{"compound": "monoclinic VScMgO4", "space_group": "C2/m, monoclinic", "method": "r2SCAN+U", "energy of formation [eV per atom]": -3.16}
{"compound": "LaYAg2", "space_group": "P4/mmm", "method": "PBEsol", "volume [Å³ per atom]": 24.6}
{"compound": "amorphous Hf18.3Nb7.4Ti6.4O67.9", "method": "r2SCAN+rVV10", "remark": "a learned potential made the glass; this method failed its lab check; its conductivities tend to be low", "Allen-Feldman thermal conductivity (600 K) [W/(m K)]": 1.01}
{"compound": "rhombohedral AgRhBa6", "space_group": "R-3, rhombohedral", "method": "r2SCAN", "magnetisation [T]": 0.016, "spin polarisation at Fermi level [%]": -20}
{"compound": "trigonal InNaSe2", "space_group": "P-3m1, trigonal", "system": "-3% biaxial strain in the (0001) plane", "method": "r2SCAN", "volume [Å³ per atom]": 23.1, "measured": "unstrained InNaSe2 (R-3m): volume 23.79 Å³/atom (diffraction)"}
{"compound": "rhombohedral MnAg2TeO6", "space_group": "R3, rhombohedral", "method": "r2SCAN+U", "energy above hull [meV/atom]": 0.0, "density [g/cm³]": 6.44, "formation energy with spin-orbit coupling [eV/atom]": -1.111}
{"compound": "monoclinic Sn2Sc8Te", "space_group": "C2/m, monoclinic", "method": "r2SCAN", "largest spin moment within a sphere [μB]": 0.19}
{"compound": "CdZn7Ta8O28", "space_group": "C2", "method": "r2SCANh", "theoretical least direct gap [eV]": 4.71, "theoretical band gap with spin-orbit coupling [eV]": 4.70, "density [g/cm³]": 7.08, "energy above competing phases [meV/atom]": 96}
{"compound": "orthorhombic BeLiPO2F4", "space_group": "Fdd2, orthorhombic", "method": "r2SCAN0", "net moment [μB per atom]": 0.00}
{"compound": "orthorhombic ordered AlP0.75As0.25", "space_group": "Amm2, orthorhombic", "system": "-4.5% biaxial strain in the (010) plane", "method": "r2SCAN", "lowest optical phonon at the zone centre (negative if imaginary) [cm⁻¹]": 86.95, "mean lattice thermal conductivity at 300 K [W/(m K)]": 56.55, "mean lattice thermal conductivity at 300 K with a single isotope of each element [W/(m K)]": 56.55}
{"compound": "SO2", "space_group": "I41/amd", "method": "SevenNet-0 (machine-learned potential)", "remark": "doubtful: it includes the strain energy of another functional's geometry", "energy of formation [eV per atom]": 0.00}
{"compound": "Pb2Mg2SSe3", "space_group": "P4mm", "method": "PET-OMAD-S (machine-learned potential)", "elastic constant C44 [GPa]": 10.10, "Poisson's ratio (Hill average)": 0.302, "longitudinal speed of sound in a polycrystal [km/s]": 3.572, "transverse speed of sound in a polycrystal [km/s]": 1.902, "elastic Debye temperature [K]": 219.2}
{"compound": "orthorhombic V2MgO5", "space_group": "Cmcm, orthorhombic", "method": "r2SCAN+U", "largest atomic moment [μB]": 0.70, "magnetisation [T]": 0.00, "lead of parallel spins over the best other order [meV per magnetic atom]": -3.2}
{"compound": "CaTi2Rh3", "space_group": "P4/mmm", "method": "r2SCAN", "mean Bader basin volume (Ca) [Å³]": 13.4, "mean Bader basin volume (Ti) [Å³]": 9.3, "mean Bader basin volume (Rh) [Å³]": 22.4}
{"compound": "hexagonal RuV3Zr2", "space_group": "P63/mmc, hexagonal", "method": "r2SCAN", "width of hyperbolic range [eV]": 0.00, "mean interband ε2 from 800 to 2500 nm": 58}
{"compound": "rhombohedral dicopper trioxide (Cu2O3)", "space_group": "R-3c, rhombohedral", "method": "r2SCAN", "remark": "without LO-TO splitting", "top optical phonon [cm⁻¹]": 591}
{"compound": "rhombohedral NiMn3Ta2", "space_group": "R-3m, rhombohedral", "method": "r2SCAN", "resistivity times mean free path along worst axis [×10⁻¹⁶ Ω m²]": 20.2}
{"compound": "orthorhombic AuCaSrSi3", "space_group": "Fmmm, orthorhombic", "method": "r2SCAN", "nearest neighbours (Si–Si) [Å]": 2.32, "nearest neighbours (Au–Si) [Å]": 2.43, "nearest neighbours (Ca–Si) [Å]": 3.23, "nearest neighbours (Sr–Au) [Å]": 3.30}
{"compound": "BaZrZn4", "space_group": "P6/mmm", "method": "r2SCAN", "elastic constant (C11) [GPa]": 136, "elastic constant (C12) [GPa]": 41.7, "elastic constant (C13) [GPa]": 22.4, "elastic constant (C33) [GPa]": 107, "elastic constant (C44) [GPa]": 14.1}
{"compound": "trigonal V8Ta3Zr", "space_group": "P3m1, trigonal", "method": "r2SCAN", "plasma frequency [eV]": 2.50, "rms Fermi velocity [×10⁵ m/s]": 1.75, "resistivity times mean free path [×10⁻¹⁶ Ω m²]": 15.3, "lowest plasma frequency [eV]": 2.35, "highest plasma frequency [eV]": 2.56, "resistivity times mean free path along best axis [×10⁻¹⁶ Ω m²]": 14.3}
{"compound": "reedmergnerite (NaSi3BO8)", "method": "revPBE+D3", "elastic constant C33 [GPa]": 112, "elastic constant C44 [GPa]": 55.0, "elastic constant C66 [GPa]": 36.9}
{"compound": "monoclinic Sr2CaB2O6", "space_group": "C2/m, monoclinic", "method": "r2SCAN", "static permittivity": 11.5}
{"compound": "orthorhombic Al8Ir2Mo", "space_group": "Immm, orthorhombic", "method": "r2SCAN", "plasma frequency [eV]": 2.79, "rms Fermi velocity [×10⁵ m/s]": 6.01, "resistivity times mean free path [×10⁻¹⁶ Ω m²]": 41.9, "lowest plasma frequency [eV]": 1.33, "highest plasma frequency [eV]": 4.36, "resistivity times mean free path along best axis [×10⁻¹⁶ Ω m²]": 18.2}
{"compound": "monoclinic AuCa2As2", "space_group": "C2/m, monoclinic", "method": "r2SCAN", "permittivity at 633 nm (ε1)": 10, "permittivity at 633 nm (ε2)": 14}